Simulation summary

## YCrO3 in Pnma, +0.8% uniaxial strain along [100]
r2SCAN+rVV10 results
remark: not the ground state
directional harmonic mean hole mass ⟨1/m_h*⟩⁻¹: 2.652 m₀
largest atomic spin magnetic moment: 2.824 μB
experimental value: unstrained YCrO3 (orthorhombic perovskite, Pnma): ordered moment = 2.45 μB (for Cr, 12 K, neutron powder diffraction)

## HfGa2CdO6 in P-3m1
r2SCAN+D3(BJ) results
remark: doubtful
directional harmonic mean hole mass ⟨1/m_h*⟩⁻¹: 2.031 m₀

## Ta2SrO6 in P-31m, (10-10) in-plane biaxial strain of +1.2%
DFT (r2SCAN) results
remark: doubtful
directional harmonic mean hole mass ⟨1/m_h*⟩⁻¹: 4.481 m₀

## KNa2TlCl4 in P2/m
DFT-PBEsol results
directional harmonic mean hole mass ⟨1/m_h*⟩⁻¹: 1.385 m₀
polycrystalline shear modulus in the Voigt-Reuss-Hill approximation: 10.99 GPa
Young's modulus E in the Hill approximation: 28.39 GPa
VRH Poisson's ratio: 0.291
longitudinal sound speed in the polycrystalline material: 3.314 km/s
transverse wave speed c_T in a polycrystalline solid: 1.799 km/s

## Pb3Cd2Se5 in R-3m, -1% uniaxial strain along [11-20]
DFT-PBEsol results
remark: doubtful: the gap is so narrow that the bands may be inverted
directional harmonic mean hole mass ⟨1/m_h*⟩⁻¹: 0.230 m₀

## Cd2CaCs2S4 in C2/m
BLYP results
directional harmonic mean hole mass ⟨1/m_h*⟩⁻¹: 0.885 m₀

## RbBeCl3 in Cmc21
DFT (LDA) results
directional harmonic mean hole mass ⟨1/m_h*⟩⁻¹: 2.308 m₀

## MgAg2SiO4 in I-4, at 6 GPa
TASK results
remark: doubtful
directional harmonic mean hole mass ⟨1/m_h*⟩⁻¹: 2.470 m₀

## AuAg3Cs6I2 in C2
WC results
remark: doubtful
directional harmonic mean hole mass ⟨1/m_h*⟩⁻¹: 1.060 m₀

## CsRbSe in F-43m
DFT (r2SCAN) results
remark: doubtful
directional harmonic mean hole mass ⟨1/m_h*⟩⁻¹: 2.347 m₀

## InAl2B2Sb4P in Imm2
vdW-DF-C09 results
directional harmonic mean hole mass ⟨1/m_h*⟩⁻¹: 0.169 m₀

## CdI3 in C2, (100) in-plane biaxial strain of +1.6%
DFT-PBEsol results
directional harmonic mean hole mass ⟨1/m_h*⟩⁻¹: 1.347 m₀
median of the energy distribution of optical transitions: 4.609 eV
strain-induced change in total energy: 0.606 meV/atom
⟨σ_∥⟩ (tension positive): 0.175 GPa

## SrSiTeO6 in P-6c2
DFT-PBEsol results
directional harmonic mean hole mass ⟨1/m_h*⟩⁻¹: 2.459 m₀
polycrystalline shear modulus in the Voigt-Reuss-Hill approximation: 56.42 GPa
Young's modulus E in the Hill approximation: 145.7 GPa
elastic tensor component C11: 266.2 GPa
elastic tensor component C12: 119.3 GPa

## Rb2TeBr4I2 in I4/m
DFT-PBEsol results
directional harmonic mean hole mass ⟨1/m_h*⟩⁻¹: 1.075 m₀
polycrystalline shear modulus in the Voigt-Reuss-Hill approximation: 4.52 GPa
Young's modulus E in the Hill approximation: 11.89 GPa
elastic tensor component C11: 17.14 GPa
elastic tensor component C12: 4.68 GPa

## TaCa2N3 in C2/c
DFT-PBEsol results
directional harmonic mean hole mass ⟨1/m_h*⟩⁻¹: 0.523 m₀
polycrystalline shear modulus in the Voigt-Reuss-Hill approximation: 54.17 GPa
Young's modulus E in the Hill approximation: 142.4 GPa
VRH Poisson's ratio: 0.314
longitudinal sound speed in the polycrystalline material: 5.988 km/s

## ordered CoAsSe0.25S0.75 in R3
DFT (r2SCAN) results
directional harmonic mean hole mass ⟨1/m_h*⟩⁻¹: 0.467 m₀
highest Γ-point phonon frequency of the simulation cell: 389.1 cm⁻¹

## AgAuInBS4 in I-4
DFT (r2SCAN) results
directional harmonic mean hole mass ⟨1/m_h*⟩⁻¹: 0.759 m₀

## CO2 in P42/mnm
DFT (LDA) results
remark: doubtful
directional harmonic mean hole mass ⟨1/m_h*⟩⁻¹: 2.719 m₀

## AgLi3Sr4Te4F4 in I-42m, -1% [110] uniaxial strain
DFT-PBEsol results
remark: doubtful
directional harmonic mean hole mass ⟨1/m_h*⟩⁻¹: 0.521 m₀

## C2N4O4S3 in C2/c
optB88-vdW results
directional harmonic mean hole mass ⟨1/m_h*⟩⁻¹: 5.439 m₀

## Si3CO8 in C2
MS-PBEl results
remark: doubtful
directional harmonic mean hole mass ⟨1/m_h*⟩⁻¹: 5.696 m₀

## Ba3P2S8 in R-3m
DFT-PBEsol results
remark: doubtful
directional harmonic mean hole mass ⟨1/m_h*⟩⁻¹: 0.644 m₀

## Ga2Al4P3Sb3 in P-4m2, -2.4% biaxial strain in the (001) plane
PBEsol+D3 results
directional harmonic mean hole mass ⟨1/m_h*⟩⁻¹: 0.191 m₀

## Al4CdAs4Te in R3m
DFT (LDA) results
directional harmonic mean hole mass ⟨1/m_h*⟩⁻¹: 0.324 m₀